Ba2PtTiO6 (space group Fm-3m); DFT-r2SCAN; volume: 12.9 Å³/atom
SnB4S7 (space group Pmn2_1); DFT-r2SCAN; theoretical direct gap E_g^dir: 2.66 eV
2H-MoS2; r²SCAN and r²SCAN+rVV10; electronic part of the relative permittivity (ε_el): 11.7; ionic dielectric constant: 0.09; refractive index n: 3.42; birefringence Δn: 1.431; below-bandgap Fresnel reflectance: 0.300; α_e: 10.1 Å³ per formula unit; vs measured: electronic permittivity 15.2 (single crystal, in the basal plane, oscillator fit to polarized infrared reflectance), refractive index 4.7 (hexagonal, at 589 nm, single value for anisotropic crystal), size of the birefringence 2.3 (single crystal)
La2GeI2 (space group P-3m1); r²SCAN+rVV10; ratio of bulk to shear moduli (K/G): 1.85; longitudinal wave speed c_L: 2.80 km/s; sound velocity v_T (shear mode): 1.57 km/s; mean sound velocity v_m: 1.75 km/s; Debye temperature: 155 K; minimal lattice thermal conductivity (k_min): 0.29 W/(m K)
Ac3NbO7 (space group Cmm2); DFT-HSE06; theoretical direct gap E_g^dir: 4.90 eV
film of RuAl(110) (Pm-3m) on Si2CN4(100) (Aea2); r²SCAN+rVV10 (remark: this method failed a lab check: work of separation); work of separation: 1.71 J/m^2
ZrCr2 deposited on 6H-SiC(000-1); r²SCAN with HSE06 band edges (remark: this method failed its lab check); barrier height Φ_Bn: 1.57 eV; barrier height Φ_Bp: 1.34 eV
HfSc2Ca3As6 (space group C2/m); DFT-r2SCAN; 3d orbital population per Sc atom (occupied states): 1.7; 5d orbital population per Hf atom (occupied states): 2.8; 4s orbital population per As atom (occupied states): 1.7; centre of gravity of the occupied As 4s states with respect to the Fermi energy: -9.80 eV; 4p orbital population per As atom (occupied states): 4.3; centre of gravity of the occupied As 4p states with respect to the Fermi energy: -1.65 eV
SrTi(PO4)2 (space group C2/m); DFT-r2SCAN (remark: without LO-TO splitting); maximum zone-center phonon frequency (no LO-TO splitting): 1196 1/cm
Ti2NbSi2 (space group P4/mbm); DFT-r2SCAN; principal EFG component V_zz at the Ti site: -1.54 ×10²¹ V/m²; asymmetry parameter η of the Ti EFG tensor: 0.10; magnitude of C_Q(Ti): 9.21 MHz; highest nuclear quadrupole resonance frequency of titanium: 1.97 MHz; principal EFG component V_zz at the Nb site: 0.37 ×10²¹ V/m²; asymmetry parameter η of the Nb EFG tensor: 0.00
SnMg2SrGe (space group I4mm); DFT-r2SCAN (remark: metallic, and in good metals electrons carry most of the heat); ratio of bulk to shear moduli (K/G): 1.62; longitudinal wave speed c_L: 4.47 km/s; sound velocity v_T (shear mode): 2.60 km/s; mean sound velocity v_m: 2.88 km/s; Debye temperature: 291 K; minimal lattice thermal conductivity (k_min): 0.62 W/(m K)
Al2GaY5 (space group I4/mcm); DFT-r2SCAN; number of electrons outside the atoms per formula unit: 0.04
GaAgGeS4 (space group I-4), at T = 600 K; DFT-r2SCAN; grain-interior phonon thermal conductivity parallel to a at 100 nm grain size: 0.87 W/(m K); lattice thermal conductivity along the b axis within a single 100 nm grain: 0.87 W/(m K); c-axis κ_ph within one 100 nm crystallite: 1.0 W/(m K)
rutile SnO2 (space group P4_2/mnm); PBE0; ε_s: 11.0; vs measured: static permittivity 9 (ceramic)
TiKCs2F6 (space group Immm); r²SCAN+U; average Bader charge of Cs: 0.92 e; average Bader charge of K: 0.89 e; average Bader charge of Ti: 2.19 e; average Bader charge of F: -0.82 e
cubic BAs (space group F-43m), pair made of a B vacancy and Be incorporated on the B sublattice; DFT-HSE06; E_bind (positive means attraction) for Fermi energy at the valence band edge: 0.64 eV; E_bind (positive means attraction) for Fermi energy at mid-gap: 0.05 eV; E_bind (positive means attraction) for Fermi energy at the conduction band edge: -0.78 eV; E_bind (positive means attraction) for neutral pair from neutral constituents: 0.64 eV